Calculated properties

[DFT (r2SCAN)] BaAlSiH (P3m1) (remark: signs depend on the cell's orientation): purely electronic Pockels coefficient r33 = -12.1 pm/V, purely electronic Pockels coefficient r51 = -1.91 pm/V, purely electronic Pockels coefficient r22 = -0.28 pm/V, purely electronic Pockels coefficient r13 = -1.55 pm/V
[r2SCAN with HSE06 band edges] BaSc2Si3O10 (P2_1/m, #11), Sc_Ba: FWHM at 300 K of the luminescence from hole capture by a centre of charge 0 = 0.68 eV
[r2SCAN+rVV10] amorphous Si-Zn-Ti-O (cation ratio Si:Zn:Ti = 64:24:12) (remark: a learned potential made the glass): material density = 2.85 g cm⁻³
[DFT (r2SCAN)] Ca2InGaF8 (P2/m, #10): second-order elastic constant C44 = 12.8 GPa, second-order elastic constant C55 = 47.7 GPa, second-order elastic constant C66 = 5.2 GPa, second-order elastic constant C15 = 16.2 GPa, second-order elastic constant C25 = 6.6 GPa, second-order elastic constant C35 = 19.2 GPa
[r2SCAN+rVV10] Er7IrI12 (R-3, #148): mean atoms-in-molecules (AIM) basin volume for Er = 17.3 Å^3, mean atoms-in-molecules (AIM) basin volume for Ir = 38.3 Å^3, mean atoms-in-molecules (AIM) basin volume for I = 46.6 Å^3
[DFT (r2SCAN)] Ba6Sr3Mg (P2_1/m, #11) (remark: metallic, and in good metals electrons carry most of the heat): B/G = 1.76, compressional wave velocity = 2.35 km/s, sound velocity v_T (shear mode) = 1.34 km/s, average acoustic velocity = 1.49 km/s, Debye temperature (Θ_D) = 115 K, κ_min = 0.19 W m⁻¹ K⁻¹
[MACE-MPA-0 (machine-learned potential)] BaAl2SnO6 (R-3, #148): cell volume per atom = 15 Å^3/atom
[r2SCAN0] ZnCdSn2P2As2 (C2), +3% uniaxial strain along [001], other dimensions held: calculated minimum direct band gap = 1.482 eV
[DFT (r2SCAN)] niobium tin carbide MAX phase: maximum phonon energy = 77 meV
[DFT (r2SCAN)] dimagnesium silicate (I-42d, #122): B/G = 1.47, compressional wave velocity = 6.13 km/s, sound velocity v_T (shear mode) = 3.66 km/s, average acoustic velocity = 4.05 km/s, Debye temperature (Θ_D) = 541 K, κ_min = 1.5 W m⁻¹ K⁻¹ [experiment: Mg2SiO4 (Pnma): transverse speed of sound = 5.018 km/s (295 K, Voigt-Reuss-Hill average of measured elastic constants), mean speed of sound = 5.553 km/s (measured elastic constants), Debye temperature = 763 K (300 K, from elastic constants); Mg2SiO4 (forsterite, Pnma): longitudinal speed of sound = 8.57 km/s (298 K, isotropic average from elastic moduli)]
[DFT (r2SCAN)] Sr3Al3Ge2SbO14 (P321, #150): main Raman peak position = 550 cm-1, Raman peak area percent (strongest line) = 18, Raman scattering efficiency of the most intense mode = 38 ×10⁻⁹ per cm per sr, Raman scattering efficiency dS/dΩ summed over all modes = 210 ×10⁻⁹ per cm per sr, average electronic dielectric constant = 3.06
[DFT (r2SCAN)] ordered HgTe0.75S0.25 (P-4m2, #115): magnetic moment per atom = 0.0 μB/atom
[hybrid DFT (HSE06)] Gd2Rh3Al (R-3m), at 2.5 GPa: cell volume per atom = 18 Å^3/atom
[DFT (r2SCAN)] SrFeHf2N4 (Cmcm, #63): d_NN(Fe–N) = 1.91 Å, d_NN(Hf–N) = 2.11 Å, d_NN(Sr–N) = 2.56 Å
[HSE06 with spin–orbit coupling] Nb2S9 (P-1, #2), mobile electrons: (PF/τ)_max (300 K) = 11 ×10¹⁰ W/(m K² s)
[BEEF-vdW] LaYIrGa (Amm2), (010) surface, 10.4 Å film: work function Φ = 3.2 eV
[DFT (r2SCAN)] Rh3ZnGa2 (P-3m1): plasma frequency = 4.92 eV, √⟨v_F²⟩ = 7.56 ×10⁵ m/s, ρ·λ = 17.7 ×10⁻¹⁶ Ω m², lowest Drude plasma frequency = 4.18 eV, maximum plasma frequency = 5.25 eV, resistivity–mean free path product along the best axis = 16.0 ×10⁻¹⁶ Ω m²
[DFT (r2SCAN)] Sr2TiO4 (P21/c): RMS atomic displacement (O, a axis, 298 K) = 0.106 Å, rms vibrational amplitude of O in the b direction at 298 K = 0.104 Å, u_rms of O along c at 298 K = 0.110 Å
[r2SCAN+U] FrK2VO4 (I-42m, #121): calculated bandgap = 4.3 eV
[GW (G₀W₀@r2SCAN)] BaCu2O2 (I4_1/amd, #141): calculated minimum direct band gap = 2.023 eV
[DFT (r2SCAN)] AgAuSe2 (P2_1/c, #14): electronic DOS at the Fermi energy = 0.23 per eV per atom
[DFT (r2SCAN)] NbNiGe (P6_3mc, #186): D_calc = 8.586 g cm⁻³, average nearest-neighbor distance ⟨d_NN⟩ = 2.470 Å, a-axis length = 4.092 Å, lattice parameter c = 5.982 Å, average distance from the Nb site to its 14 nearest neighbors = 2.836 Å
[hybrid DFT (HSE06)] CdBeSeTe (P3m1, #156): calculated minimum direct band gap = 1.292 eV
[r2SCAN+rVV10] Ta-ended tungsten carbide-type TaN (0001) with a Cr (110) overlayer: work of interfacial separation per unit area = 5.14 J/m^2, W_adh (upper limit 2 × metal surface energy) = 5.14 J/m^2, contact angle = 50 degrees, interfacial separation = 2.41 Å